Experimental results

## SnAs (Fm-3m, Z = 4, powder X-ray diffraction)
Measured results
unit cell volume: 187.6 Å³, or 23.45 Å³ per atom

## TiHg (P4/mmm, 2 atoms per cell, diffraction)
Measured results
unit cell volume: 36.59 Å³, or 18.29 Å³ per atom

## ErPdTl (Fe2P type, P-62m, 9 atoms per cell)
Measured results
unit cell volume: 191.2 Å³, or 21.24 Å³ per atom

## Sr (β, hcp, P63/mmc, 2 atoms per cell, high-temperature phase, 215-605 C)
Measured results
unit cell volume: 113.4 Å³, or 56.71 Å³ per atom

## Cs2NiF6 (cubic, Fm-3m, 36 atoms per cell)
Measured results
unit cell volume: 709.7 Å³, or 19.71 Å³ per atom

## AlPO4 (P-43n, 36 atoms per cell, 20 K, diffraction)
Measured results
unit cell volume: 727.6 Å³, or 20.21 Å³ per atom

## C9H7OS (P-1, 36 atoms per cell, 293 K, diffraction)
Measured results
unit cell volume: 393.8 Å³, or 10.94 Å³ per atom

## Y3Co13B2 (P6/mmm, Z = 1, 298 K)
Measured results
unit cell volume: 235.6 Å³, or 13.09 Å³ per atom

## CeAsO4 (P21/c, 24 atoms per cell, 293 K, diffraction)
Measured results
unit cell volume: 327.3 Å³, or 13.64 Å³ per atom

## CrSn2 (Fddd, Z = 16, diffraction)
Measured results
unit cell volume: 944.5 Å³, or 19.68 Å³ per atom

## TbB12 (cubic, Fm-3m, Z = 4)
Measured results
unit cell volume: 422.6 Å³, or 8.13 Å³ per atom

## Fe2O3 (C2/c, 80 atoms per cell, 293 K, diffraction)
Measured results
unit cell volume: 805.4 Å³, or 10.07 Å³ per atom

## SnH8C4O2Cl2 (P21/c, 68 atoms per cell, 298 K, diffraction)
Measured results
unit cell volume: 871.3 Å³, or 12.81 Å³ per atom

## ZrW2O8 (cubic, P213, Z = 4)
Measured results
unit cell volume: 767.9 Å³, or 17.45 Å³ per atom

## LuOs3B2 (hexagonal CeCo3B2 type, P6/mmm, Z = 1)
Measured results
unit cell volume: 78.71 Å³, or 13.12 Å³ per atom

## MgTi2O5 (Cmcm, Z = 4, powder XRD)
Measured results
unit cell volume: 363.9 Å³, or 11.37 Å³ per atom

## HoRh2 (Fd-3m, Z = 8, diffraction)
Measured results
unit cell volume: 409.3 Å³, or 17.06 Å³ per atom

## HgTe (zincblende, F-43m, Z = 4, 300 K)
Measured results
unit cell volume: 269.1 Å³, or 33.64 Å³ per atom

## CoTe (P63/mmc, 4 atoms per cell, powder, X-ray diffraction)
Measured results
unit cell volume: 70.5 Å³, or 17.62 Å³ per atom

## Nd4RuMg (F-43m, Z = 16, powder X-ray diffraction)
Measured results
unit cell volume: 2741 Å³, or 28.55 Å³ per atom

## Ce4Se3O4 (Amm2, 22 atoms per cell, 293 K, diffraction)
Measured results
unit cell volume: 447 Å³, or 20.32 Å³ per atom

## Nb3Sn (A15, Pm-3n, Z = 2, stoichiometric composition)
Measured results
unit cell volume: 148 Å³, or 18.49 Å³ per atom

## BaHCl (P4/nmm, 6 atoms per cell, diffraction)
Measured results
unit cell volume: 139.9 Å³, or 23.32 Å³ per atom

## Sr2CoCu2Se2O2 (I4/mmm, 18 atoms per cell, 298 K, diffraction)
Measured results
unit cell volume: 300.9 Å³, or 16.72 Å³ per atom